DFT results

| compound | space group | system | theory | volume [Å³/atom] | observed |
|---|---|---|---|---|---|
| monoclinic H2SO4 (sulfuric acid) | C2/c | - | LDA | 9.7 | volume 11.15 Å³/atom (diffraction) |
| monoclinic Sc5HfN6 | C2/m | -0.5% strain applied along the [100] axis | r2SCAN | 11.4 | - |
| rhombohedral Mg5Se4Te | R3m | - | HSE06 | 27.7 | - |
| V6CrGe | Pm-3 | at 9 GPa | PET-OMat-S (machine-learned potential) | 12.7 | - |
| Tm2S3 | Ia-3 | - | HSE06+D3 | 23.5 | volume 24.35 Å³/atom (diffraction) |
| Heusler Fe2MnAl | - | ISPIN = 1 | r2SCAN | 10.8 | - |
| monoclinic AgAlMo2O8 | C2/c | - | r2SCAN | 14.1 | - |
| La2B3Br | P-6m2 | - | r2SCAN | 19.0 | - |
| SrCa3Rh2Ag2N2 | Fmmm | - | r2SCAN | 19.9 | - |
| monoclinic K3Fe(CN)6 | P21/c | - | r2SCAN | 18.2 | volume 18.33 Å³/atom (diffraction) |
| hexagonal BaAg2Ga3 | P6/mmm | - | PET-OMAD-S (machine-learned potential) | 20.6 | - |
| AgAl | P21/m | - | PBEsol | 16.6 | AgAl (R-3m): volume 17.18 Å³/atom (diffraction) |
| La2NiCd4Ge2 | I4/mmm | - | r2SCAN | 23.4 | - |
| orthorhombic TiSnGe2O8 | Imm2 | - | PET-MAD-S 1.6 (machine-learned potential) | 10.3 | - |
| Mn4Fe3 | P6/mmm | - | r2SCAN | 13.1 | - |
| orthorhombic SrGa2Te4 | Cccm | - | PBEsol | 32.0 | volume 32.54 Å³/atom (diffraction) |